DFT results

RbLiI2 (space group Immm) was studied in PET-OMat-S (machine-learned potential), where its ΔE_f equals -1.5 eV/atom.

When Ca2AuN (Cmcm) is measured, the volume is 19.89 Å³/atom (diffraction). Within PET-OMAD-S (machine-learned potential), Ca2AuN (space group Cmcm) is found to have a mean atomic volume of 19 Å³/atom.

Within r²SCAN, orthorhombic BiVO4 (space group Cmcm, No. 63) is found to have a mean Bader charge on bismuth atoms of 2.11 e, a mean Bader charge on vanadium atoms of 2.25 e and a mean Bader charge on oxygen atoms of -1.09 e.

Within r²SCAN+rVV10, tetragonal Rb3TaCl7 (space group P4/mbm, No. 127) is found to have a mean atomic volume of 30 Å³/atom.